r2SCAN+rVV10 run on rhombohedral HgIn(10-14)/hexagonal YInO3(11-20) junction (remark: this method failed a lab check: work of separation) finished: work of separation = 0.96 J/m²
r2SCAN+U and HSE06 run on ZrVSi2O7 (C2, no. 5) finished: largest shear thickness coupling k2 = 1.0 %, largest clamped film e31f = 0.44 C/m², largest harvesting figure = 2.5 GPa
r2SCAN run on Ce2PH2I (P-3m1) finished: nearest neighbours (Ce–H) = 2.38 Å, nearest neighbours (Ce–P) = 2.95 Å, nearest neighbours (H–I) = 3.27 Å
r2SCAN+rVV10 run on yellow-phase caesium tin iodide finished: elastic constant (C44) = 9.7 GPa, elastic constant (C55) = 7.9 GPa, elastic constant (C66) = 11.3 GPa
r2SCAN run on La6InAl (P4/mmm, no. 123) finished: mean interband ε2 from 800 to 2500 nm = 43
PBEsol run on Ti3In (Fm-3m, no. 225), neutral Ti_In defect, supercell of 32 atoms finished: density of states within about 0.4 eV of the Fermi level = 1.467 states/eV per atom, spin polarisation near the Fermi level = -6.43 %, largest spin moment on one atom = 1.201 μB
r2SCAN+U run on BaMg30CoO32 (P4/mmm, no. 123) finished: formation energy = -2.90 eV/atom
r2SCAN run on Hf3AlCN (P-3m1, no. 164) finished: electrons per atom (filled shells, Hf 5d) = 2.8, band centre from the Fermi level (filled shells, Hf 5d) = -3.21 eV, electrons per atom (filled shells, Al 3p) = 2.2, band centre from the Fermi level (filled shells, Al 3p) = -2.50 eV, electrons per atom (filled shells, C 2p) = 3.3, band centre from the Fermi level (filled shells, C 2p) = -3.33 eV
r2SCAN run on tungstia (Im-3, no. 204) (remark: has imaginary modes) finished: electronic permittivity = 7.99, refractive index = 2.83, birefringence = 0.000, reflectance below the gap = 0.228, electronic polarisability = 8.73 Å³ per formula unit, highest polar longitudinal frequency = 913 cm-1 [measured: WO3 (P21/c): electronic permittivity = 5 (300 K), refractive index = 2.3, size of the birefringence = 0.42 (single crystal, 298 K, maximum birefringence, modified Chaulnes method)]
r2SCAN run on Pd8Cu2Te (C2/m, no. 12) finished: mean interband ε2 from 800 to 2500 nm = 51
r2SCAN+U+rVV10 run on CaMn3Cl8 (R-3m, no. 166), calculated at 300 K finished: median speed (heat carriers along the best direction) = 2.0 km/s, median lifetime (heat carriers along the best direction) = 5.5 ps
r2SCAN+rVV10 shifted to the HSE06 gap run on Ag2SnTeS2 (Imm2, no. 44) finished: refractive index at long wavelengths = 2.89, electronic permittivity = 8.37, refractive index at 589 nm = 3.13, birefringence at long wavelengths = 0.138, birefringence at 589 nm = 0.145, onset of direct absorption at 1 per μm = 1.00 eV
HSE06 run on amorphous TeO2, Ni on Te's site (remark: this method missed its lab check; a learned potential made the glass; only 2 of 6 sites gave a value) finished: standard deviation over sites of the vertical level above valence band (charge 0 to +1) = 0.14 eV
r2SCAN-L run on SrZn2InGa (Imm2, no. 44) finished: density of states within about 0.2 eV of the Fermi level = 0.347 states/eV per atom
rev-vdW-DF2 run on VMoSi4 (C2/m, no. 12), at the lattice parameters of TaMoSi4 finished: density of states within about 0.2 eV of the Fermi level = 0.387 states/eV per atom
r2SCAN run on YPt2In (Amm2, no. 38) finished: states at Fermi level with spin-orbit coupling = 0.33 per eV per atom
r2SCAN+rVV10 run on Mg2Ga2S5 (P-3m1, no. 164), calculated at 300 K finished: median speed (heat carriers along the worst direction) = 1.6 km/s, median lifetime (heat carriers along the worst direction) = 44 ps
HSE06 run on AgHg2RhF8 (P2/m, no. 10) finished: calculated band gap = 2.09 eV
HSE06 run on β-Si3N4 (P63/m), B on Si's site next to interstitial H finished: binding energy (positive if they attract) (B_Si(-1) + H_i(+1) → B_Si–H_i(0)) = 1.20 eV, binding energy (positive if they attract) (B_Si(-1) + H_i(-1) → B_Si–H_i(-2)) = -0.38 eV
GFN1-xTB (tight binding) run on SnGe11 (C222, no. 21) finished: density of states within about 0.4 eV of the Fermi level = 0.069 states/eV per atom
r2SCAN run on rock-salt vanadium monohydride (Fm-3m, no. 225) finished: volume = 7.5 Å³/atom
r2SCAN+rVV10 run on InSb2Te (C2/m, no. 12) finished: states at the Fermi level = 0.36 per eV per atom
LAK run on Ta2VMo3 (P4/mmm, no. 123) finished: volume = 16.6 Å³/atom
r2SCAN run on Mg2Pd2Ga3 (C2/m, no. 12) finished: resistivity rise at 300 K = 0.35 % per K, resistivity at 77 K = 2.6 μΩ cm, resistivity of 8nm wire along best of three axes at 300 K = 22 μΩ cm, current weighted mean free path at 300 K = 11 nm, Drude lifetime at 300 K = 11 fs, electronic thermal conductivity by Wiedemann Franz at 300 K = 50 W/(m K)
r2SCAN+rVV10 run on barium zinc oxysulfide (Cmcm, no. 63) finished: formation energy = -2.10 eV/atom
r2SCAN run on ErZn11Al (C2/m) finished: formation energy = -0.20 eV/atom
r2SCAN run on YbCuGa3 (C2/m, no. 12) finished: absorption of a small sphere in water (400 to 700 nm) = 15 μm²/μm³, absorption of a small sphere in water (700 to 1350 nm) = 6.0 μm²/μm³
r2SCAN run on ZrNi2Si2 (Fmmm, no. 69) finished: volume = 13.6 Å³/atom [measured: ZrNi2Si2 (I4/mmm): volume = 13.61 Å³/atom (diffraction)]
r2SCAN run on ScNi3Ge2 (P6/mmm, no. 191) finished: magnetisation = 0.13 T, spin polarisation at Fermi level = 10 %
r2SCAN run on Y3RhPt2Zn3 (P-62m, no. 189) finished: field gradient Vzz (Y) = 2.19 ×10²¹ V/m², field gradient's asymmetry (Y) = 0.27, field gradient Vzz (Zn) = 1.97 ×10²¹ V/m², field gradient's asymmetry (Zn) = 0.69, quadrupole coupling size (Zn) = 5.82 MHz, highest NQR line (Zn) = 1.62 MHz
r2SCAN run on Hf6CoP2 (P-62m, no. 189) finished: formation energy = -0.79 eV/atom
HSE06 run on Ca3Ir4Sn4 (I-42m, no. 121), Sb_Sn defect, on 1 of 12 sublattice sites finished: substitution energy = -0.40 eV